Simulation summary

Calculations on tetragonal CaTe [I-4m2, No. 119] with r2SCAN+rVV10 yield a calculated energy gap of 2.65 eV. When CaTe (Fm-3m) is measured, the optical gap is 4.1 eV. With r2SCAN+U and HSE06, we obtain for cubic RbCoF<sub>3</sub> [Pm-3m, No. 221] an electronic contribution to the dielectric constant of 2.37, an ionic dielectric constant ε<sub>ion</sub> of 3.82, an index of refraction of 1.54, an optical birefringence of 0.000, a normal-incidence reflectivity from ε<sub>∞</sub> of 0.045 and an electronic polarizability of 5.24 Å³ per formula unit. Experimentally, it has an electronic permittivity of 2.18 (infrared reflectivity fit) and a refractive index of 1.504 (powder, at 589 nm, grain immersion). Calculations on the S<sub>Pt</sub><sup>0</sup> defect in monoclinic ZrPtSSe<sub>3</sub> [Pm, No. 6] (simulation box of 24 atoms) with evGW0@r2SCAN yield a calculated widest DOS gap near the Fermi level E<sub>F</sub> of 1.072 eV and a calculated energy separation between the highest filled and lowest empty states of 1.072 eV. With r2SCAN with HSE06 band edges, we obtain for the Nb<sub>Ti</sub> defect in monoclinic MgTi<sub>2</sub>O<sub>2</sub>(PO<sub>4</sub>)<sub>2</sub> [P2<sub>1</sub>/c, No. 14] (remark: further charges may be stable) a ZPL for capture of a valence-band hole (initial charge state 0) of 4.00 eV. With Tersoff (force field), we obtain for tetragonal Ge<sub>7</sub>Si [P-4m2, No. 115] (uniaxial strain ε = +2% along [100]) a minimum optical phonon frequency ω<sub>min</sub> at the Γ point (imaginary modes negative) of 98.71 1/cm. Calculations on EuIr4B4 [P42/n] with DFT-r2SCAN yield an average Bader volume per Eu atom of 17.3 Å3, an average Bader volume per Ir atom of 17.5 Å3 and an average Bader volume per B atom of 7.2 Å3. Calculations on KAsS2 [P-3m1] with DFT-r2SCAN yield a harmonic mean of the directional hole effective masses of 0.911 m_0. Calculations on monoclinic NaLiMnO<sub>3</sub> [C2/m, No. 12] with r2SCAN+U yield a N<sub>v</sub> at 300 K of 3.4e+20 per cm³, an E(VB) − E(VB−1) in the spin channel of the valence-band maximum of 0.13 eV and an absolute energy difference between the majority- and minority-spin VBMs of 0.36 eV. With DFT-r2SCAN, we obtain for orthorhombic V<sub>4</sub>AlMo<sub>3</sub> [Fmmm, No. 69] (remark: without LO-TO splitting) a maximum zone-center phonon frequency (no LO-TO splitting) of 410 1/cm. Calculations on monoclinic GaSi<sub>3</sub>C<sub>3</sub>N [Pm, No. 6] with DFT-r2SCAN yield a band-gap shift per unit pressure of 9.5 meV/GPa, a calculated volumetric deformation potential of the energy gap of -2.10 eV, a calculated direct band gap deformation potential ∂E<sub>g</sub>,dir/∂ln V of -2.91 eV and a bulk modulus B of 221 GPa. With DFT-HSE06, we obtain for the Nd<sub>Zn</sub> defect in defect chalcopyrite ZnGa<sub>2</sub>Te<sub>4</sub> [I-4, No. 82] (remark: 4f levels left out) a transition level ε(+/0) measured from the VBM of 1.52 eV and a transition level ε(+/0) measured down from the CBM of 0.28 eV. Calculations on monoclinic Na<sub>2</sub>MgZn<sub>2</sub>Se<sub>4</sub> [C2/m, No. 12] with DFT-r2SCAN yield a sodium electric field gradient (V<sub>zz</sub>) of 0.67 ×10²¹ V/m², a Na quadrupolar asymmetry parameter η<sub>Q</sub> of 0.25, a Na NQCC (absolute value) of 1.70 MHz, a highest zero-field quadrupole resonance frequency of the Na nuclei of 0.857 MHz, a magnesium electric field gradient (V<sub>zz</sub>) of 2.25 ×10²¹ V/m² and a Mg quadrupolar asymmetry parameter η<sub>Q</sub> of 0.06. With r2SCAN with HSE06 band edges, we obtain for the Na<sub>Li</sub> defect in alpha-Li<sub>2</sub>O a N<sub>unpaired</sub> (q = +1) of 1 and a N<sub>unpaired</sub> (q = 0) of 0.00. With DFT-HSE06, we obtain for the Cu<sub>Sc</sub><sup>0</sup> defect (14-fold site) in tetragonal Sc<sub>4</sub>Rh<sub>3</sub>Cu [P4/mmm, No. 123] (simulation box of 32 atoms) a DOS within ~0.4 eV of E<sub>F</sub> of 0.359 states/eV per atom. With r2SCAN+U, we obtain for monoclinic Rb<sub>2</sub>Mn(SeO<sub>4</sub>)<sub>2</sub>·6H<sub>2</sub>O [P2<sub>1</sub>/c, No. 14] a Mn NQCC (absolute value) of 23.0 MHz, a highest zero-field quadrupole resonance frequency of the Mn nuclei of 6.71 MHz, a selenium electric field gradient (V<sub>zz</sub>) of -1.56 ×10²¹ V/m² and a Se quadrupolar asymmetry parameter η<sub>Q</sub> of 0.65. With DFT (LDA), we obtain for tetragonal InAl<sub>4</sub>P<sub>2</sub>As<sub>3</sub> [I-4m2, No. 119] a V/N of 22.3 Å3/atom. Calculations on tetragonal ZrRuFeSn [P4<sub>2</sub>/mmc, No. 131] with DFT-r2SCAN yield a theoretical density of 9.588 g/cm^3 and a mean nearest-neighbor separation of 2.743 Å. With DFT-PBEsol, we obtain for tetragonal La<sub>6</sub>MnZnN<sub>2</sub> [I4/mmm, No. 139] a minimum optical phonon frequency ω<sub>min</sub> at the Γ point (imaginary modes negative) of 39.59 1/cm. With DFT-r2SCAN, we obtain for monoclinic VW<sub>2</sub>Al<sub>8</sub> [C2/m, No. 12] (remark: metallic, and in good metals electrons carry most of the heat) a Pugh's ratio B/G of 1.36, a v<sub>l</sub> of 6.59 km s⁻¹, a S-wave velocity V<sub>S</sub> of 4.02 km s⁻¹, a v<sub>m</sub> of 4.44 km s⁻¹, a Debye temperature of 538 K and a minimum lattice thermal conductivity of 1.4 W/(m K). Calculations on rhombohedral Ba<sub>3</sub>Mo<sub>2</sub>O<sub>9</sub> [R-3c, No. 167] with DFT-r2SCAN yield a centre wavenumber of the strongest Raman band of 837 1/cm, a Raman peak area percent (strongest line) of 28, a Raman efficiency of the strongest peak of 420 ×10⁻⁹ per cm per sr, a sum of the scattering efficiencies of all Raman lines of 1500 ×10⁻⁹ per cm per sr and an average ion-clamped dielectric constant of 4.13. With DFT-r2SCAN, we obtain for tetragonal Ta<sub>5</sub>Nb<sub>4</sub>Pd [P4/mmm, No. 123] a hyperbolic spectral bandwidth Δ(ħω) of 0.00 eV and an average interband ε₂ between 800 and 2500 nm of 51. With r2SCAN+rVV10, we obtain for triclinic C<sub>12</sub>H<sub>22</sub>N<sub>4</sub> [P-1, No. 2] a mean Bader effective charge Q<sub>B</sub> of C of 0.27 e, a mean Bader effective charge Q<sub>B</sub> of H of 0.05 e and a mean Bader effective charge Q<sub>B</sub> of N of -1.10 e. With DFT-r2SCAN, we obtain for Ta4NbS8 [P63/mmc] a net spin moment of 0.12 μB/atom. With r2SCAN+rVV10, we obtain for cubic CdS [Pm-3n, No. 223] a V/N of 31.1 Å3/atom. When CdS (F-43m) is measured, the volume is 24.81 Å³/atom (diffraction).